DFT results

[hybrid DFT (HSE06)] orthorhombic BaCuCmS3 (No. 63): calculated VBM–CBM gap = 2.1 eV
[DFT (r2SCAN)] cubic CuRbCs2F6 (No. 225): calculated VBM–CBM gap = 2.0 eV
[r²SCAN+rVV10] hexagonal CrY6Sb2 (No. 189): calculated VBM–CBM gap = 0.0 eV
[DFT (r2SCAN)] orthorhombic IrCa2O4 (No. 61): calculated VBM–CBM gap = 0.3 eV
[DD-RSH-CAM with spin-orbit coupling] BaNb2O6 (Pmma): calculated VBM–CBM gap = 4.2 eV; vs expt.: BaNb2O6 (C2221): band gap 3.77 eV (powder, diffuse reflectance)
[HSEsol] orthorhombic FeTbO3 (No. 62) (remark: 4f levels left out): calculated VBM–CBM gap = 3.5 eV
[hybrid DFT (HSE06)] Li3LaI6 (C2): calculated VBM–CBM gap = 4.0 eV
[hybrid DFT (HSE06)] monoclinic CoSrSeO6 (No. 5): calculated VBM–CBM gap = 2.8 eV
[hybrid DFT (HSE06)] Cu2CdSnTe4 (I-42m): calculated VBM–CBM gap = 0.7 eV
[hybrid DFT (HSE06)] monoclinic C13H16N2O2 (No. 9): calculated VBM–CBM gap = 4.0 eV
[G0W0 with spin-orbit coupling] monoclinic Zn3SeS2 (No. 9): calculated VBM–CBM gap = 3.3 eV
[DD-PBE0] BePbCd2S4 (I-42m): calculated VBM–CBM gap = 1.9 eV
[GW (G0W0 from r²SCAN)] trigonal CuLaMgP2 (No. 156): calculated VBM–CBM gap = 0.9 eV
[DFT (r2SCAN)] orthorhombic Ga2GeO5 (No. 58): calculated VBM–CBM gap = 3.3 eV
[DFT (r2SCAN)] cubic RhFe4W (No. 216): calculated VBM–CBM gap = 0.0 eV
[hybrid DFT (HSE06)] orthorhombic Nd6GeV5O24 (No. 44) (remark: 4f levels left out): calculated VBM–CBM gap = 0.7 eV